DFT (r2SCAN) predicts that Sc3RhGa3Ge2 (P-62m, hexagonal) has an imaginary part of the interband dielectric function at 3 eV of 19 and an imaginary part of the interband dielectric function at 5 eV of 10. r2SCAN+rVV10 gives non-crystalline Zr0.46Zn0.3Hf0.14Ta0.1O1.75 (remark: a learned potential made the glass) a specific heat capacity in the harmonic approximation at 500 K of 0.465 J g⁻¹ K⁻¹ and a specific heat capacity in the harmonic approximation at 600 K of 0.479 J g⁻¹ K⁻¹. DFT (r2SCAN) predicts that ordered Hf0.5Ti0.5Zn3 (P-6m2, hexagonal) has a free-carrier plasma energy without interband screening of 4.01 eV, a minimum unscreened plasma energy over polarizations of 3.84 eV, a lowest bulk plasmon energy of 15.00 eV, a localised surface plasmon Q factor (−ε1/ε2) for 633 nm light of 0.05, a solar energy absorption of an opaque layer of 44 % and a luminous transmittance of a 10 nm thick film of 27 %. DFT (r2SCAN) predicts that pseudowollastonite-type SrSiO3 has a large-polaron binding energy for holes of 733 meV and an electron Fröhlich polaron binding energy of 148 meV. r2SCAN+U gives popovite (Cu5O2(AsO4)2) a G of 45 GPa and a Young's modulus E of 115 GPa. DFT (r2SCAN) predicts that Gd2W2O9 (P21/c, monoclinic) has a G of 58.5 GPa, a Young's modulus E of 153 GPa, a Poisson ratio of 0.31, a density of 8.51 g/cm³, a bulk modulus of 131 GPa and an A^U of 1.4. DFT (r2SCAN) gives RbReO4 (Pbcn) a bulk modulus K of 17 GPa. Measurements on RbReO4 (I41/a) find a bulk modulus of 19.5 GPa (synchrotron powder XRD in a diamond-anvil cell). hybrid DFT (HSE06) predicts that C22H46N6S2 (P-1, triclinic) has a calculated Eg^dir of 5.20 eV and a calculated band gap with SOC of 5.18 eV. derived from HSE06, and from the study of a defect (r2SCAN, against HSE06's band edges) gives the H interstitial (H_i) in moganite-type AlPO4 (P2/c, monoclinic) a defect formation energy of hydrogen in the +1 charge state at the hydrogen donor transition level of 2.76 eV. r2SCAN + SOC gives C24H30Fe4O14 (P-1) a magnetic anisotropy energy density of 0.35 MJ/m³ and a MCA energy of 0.35 meV per magnetic atom. DFT (r2SCAN) predicts that Ca3CuIn3Sn2 (P-62m, hexagonal) has a bulk modulus K of 50 GPa. DFT (r2SCAN) predicts that Mo3Rh2N (P4132, cubic) has a free-carrier plasma energy without interband screening of 2.13 eV, a lowest bulk plasmon energy of 11.53 eV, a localised surface plasmon Q factor (−ε1/ε2) for 633 nm light of 0.10, a solar energy absorption of an opaque layer of 32 %, a luminous transmittance of a 10 nm thick film of 9 % and a mean interband ε″ (800–2500 nm) of 70. r2SCAN with HSE06 band edges gives P replacing C (P_C) in Y4C7 (P21/c, monoclinic) (2a site, fractional coordinates 0, 0, 0, growth limit where the defect forms most readily) (remark: Its formation energy is below zero at every Fermi level, so either the crystal takes up this defect in bulk, or a competing phase that would limit it isn't listed) a midgap formation energy of -0.32 eV. DFT (r2SCAN) predicts that Co5Zn (P-62m, hexagonal) has an electronic density of states at the Fermi level N(EF) of 0.61 per eV per atom. DFT (r2SCAN) predicts that WNi2 (Cmcm, orthorhombic) has an a-axis lattice constant of 7.690 Å, a b of 4.479 Å, a cell parameter along the c axis of 4.212 Å, a density of 13.79 g/cm³ and a mean nearest-neighbour (NN) spacing of 2.520 Å. r2SCAN+rVV10 predicts that Na2TeBr6 (R-3, rhombohedral) has a lattice vibrational free energy at 50 K of 19 meV/atom, a lattice vibrational free energy at 100 K of 11 meV/atom, a lattice vibrational free energy at 200 K of -18 meV/atom, a lattice vibrational free energy at 298 K of -59 meV/atom, a lattice vibrational free energy at 600 K of -229 meV/atom and a lattice vibrational free energy at 1000 K of -515 meV/atom. r2SCAN+rVV10 with HSE06 band edges gives Pnna BiTaO4(010) on F-43m BeSe(110) a valence-band edge of BiTaO4 above that of BeSe of 0.0414 eV and a conduction-band edge of BiTaO4 above that of BeSe of 0.919 eV. DFT (r2SCAN) gives Ti8Co3Ag (P4/mmm, tetragonal) a fractional change in magnetic moment per fractional change in volume of 2.23 and a bulk modulus of 133 GPa. DFT (r2SCAN) predicts that Zn2MnTe3 (P3m1, trigonal) has a mean atomic spin moment of manganese including its induced spin density of 4.87 μ_B. DFT (r2SCAN) gives bixbyite Gd2O3 (remark: the magnetic order is undecided) a largest site-resolved magnetic moment of 6.86 μ_B, a μ_0M_s of 0.00 T and an energy gain of the FM state over the most stable alternative spin configuration of -5 meV per magnetic atom. DFT (r2SCAN) predicts that CaNi2Ga5 (Immm) has a width of the hyperbolic frequency range of 0.00 eV and a mean interband ε″ (800–2500 nm) of 39. DFT (r2SCAN) predicts that Ag5Al3 (Fmm2) has a Bader volume averaged over Ag sites of 19.1 Å^3 and a Bader volume averaged over Al sites of 12.3 Å^3. DFT (PBEsol) gives ordered Cs1.5K0.5AuAs0.5P0.5 (Pm, monoclinic) (+2% biaxial strain parallel to (001)) a strain energy Es of 1.243 meV/atom and a mean in-plane stress σ∥ (positive = tensile) of 0.285 GPa. DFT (r2SCAN) predicts that Cd2RhF8 (C2/m, monoclinic) has a μ_0M_s of 0.081 T.